[r²SCAN] yttrium gold germanide Y2AuGe3 (space group Fmmm): nearest-neighbour spacing d(Ge–Ge) = 2.42 Å, nearest-neighbour Au–Ge distance = 2.45 Å, nearest-neighbour Y–Ge distance = 3.14 Å, nearest-neighbour Y–Au distance = 3.18 Å
[optB86b-vdW] dicalcium nitride (Ca2N) (space group R-3m): bulk modulus = 37 GPa; vs experiment: bulk modulus = 45 GPa (synchrotron powder XRD in a diamond-anvil cell at room temperature)